DFT results

[r²SCAN+rVV10] PrAsTe (Pnma): hole effective mass along the a axis = 0.24 m_e, effective mass of holes in the b direction = 0.33 m_e, hole eff. mass (c direction) = 1.1 m_e
[SevenNet-0 (machine-learned potential)] ScZrP2 (P4/mmm): enthalpy of formation = -1.46 eV/atom
[r²SCAN+U+rVV10] Tl2Cu3Br8 (C2/m): mean Bader effective charge QB of Tl = 0.90 e, mean Bader effective charge QB of Cu = 0.60 e, mean Bader effective charge QB of Br = -0.45 e
[DFT-r2SCAN] MgIn (R-3m): cell volume per atom = 23.3 Å³/atom; vs experiment: MgIn (P4/mmm): volume 23.03 Å³/atom (diffraction)
[DFT-r2SCAN] Au5Bi4 (I4/mmm): reflectivity for light of wavelength 450 nm = 63 %, reflectivity for light of wavelength 550 nm = 66 %, reflectivity for light of wavelength 633 nm = 67 %, reflectivity for light of wavelength 650 nm = 67 %
[DFT-r2SCAN] ScTiCo2 (Fm-3m): magnetic moment = 0.27 Bohr magnetons per atom
[DFT-r2SCAN] Ti2Ni3Cu2 (C2/m): cell volume per atom = 12.1 Å³/atom
[r²SCAN+rVV10] a-In0.41Sn0.23Ga0.19W0.17O1.87 (remark: a learned potential made the glass): high-frequency dielectric constant = 4.19, static relative permittivity = 15.5
[DFT-r2SCAN] Sr2Mg2ZnAu3In4 (Cm): density = 7.671 g cm⁻³, average nearest-neighbor distance = 2.885 Å, a = 17.23 Å, b-axis lattice constant = 4.690 Å, cell length c = 8.130 Å, β (conventional cell) = 118.0 deg
[DFT-HSE06] BaHfP2O8 (C2/m): average distance from the Hf site to its 6 nearest neighbors = 2.061 Å
[r²SCAN+U] SrLaNiRuO6 (Pc), at 600 K: 100 × F_cubic/F_harmonic at classical thermal displacements = 22, four-phonon percentage of the total scattering rate of heat-carrying phonons = 11, wave-like tunneling share of κL in percent = 26
[r²SCAN+U] Bi2NiPtO8 (P2/m): first-neighbor distance r(Ni–O) = 1.99 Å, first-neighbor distance r(Pt–O) = 1.99 Å, first-neighbor distance r(Bi–O) = 2.09 Å
[DFT-r2SCAN] Ba2Au3In4Sn (P-4m2): interband contribution to ε2 at 3 eV = 11, interband contribution to ε2 at 5 eV = 5.7
[DFT-HSE06] Ra2H2Te (I4/mmm): calculated Eg (direct) = 2.62 eV, calculated energy gap including spin-orbit interaction = 2.29 eV, calculated minimum direct band gap with spin-orbit coupling = 2.32 eV
[DFT-r2SCAN] cobalt disulphide (Pnma): effective mass of holes in the b direction = 2.5 m_e, hole eff. mass (c direction) = 3.0 m_e, hole effective mass along the a axis = 3.7 m_e
[r²SCAN+rVV10] BiCuP2Se6 (R-3): distance to the convex hull = 5 meV atom⁻¹, E_coh per atom = 3.22 eV/atom, density = 5.33 g cm⁻³, SOC-corrected formation energy = -0.196 eV/atom
[DFT-r2SCAN] In2Ga3Sn (C2/c), 119Sn Mössbauer spectrum: δ(Sn) relative to CaSnO3 or SnO2 = 2.76 mm/s, QS(Sn) = -0.44 mm/s, electric field gradient (EFG) Vzz at tin nuclei = 5.13 ×10²¹ V/m², (Vxx − Vyy)/Vzz at the Sn site = 0.53
[r²SCAN with HSE06 band edges] columbite-type magnesium metaniobate, O self-interstitial (O_i), in the growth that favours it most: defect formation enthalpy with the Fermi energy at midgap = 2.71 eV
[r²SCAN+rVV10] Sr6Ge2ON (Fm-3m): Sr 4d PDOS at EF (states/eV/Sr atom) = 0.33, Ge 4s PDOS at EF (states/eV/Ge atom) = 0.005, Ge 4p PDOS at EF (states/eV/Ge atom) = 1.56, O 2p PDOS at EF (states/eV/O atom) = 0.017, N 2p PDOS at EF (states/eV/N atom) = 0.054
[DFT-r2SCAN] Y2ScAu6 (C2/m): nearest-neighbour spacing d(Au–Au) = 2.92 Å, first-neighbor distance r(Sc–Au) = 2.94 Å, first-neighbor distance r(Y–Au) = 2.97 Å
[r²SCAN+rVV10 and r²SCAN] caesium tribromide (Pnma): Frohlich coupling strength for holes = 7.24, average energy of the polar longitudinal-optic modes = 14 meV
[r²SCAN+rVV10] SrMnGe (P4/nmm): magnetic moment = 0.00 Bohr magnetons per atom
[DFT (LDA)] cubic strontium molybdenum trioxide: calculated band gap = 0.00 eV
[DFT-r2SCAN] Th2N2Se (P-3m1): me* = 0.62 m_e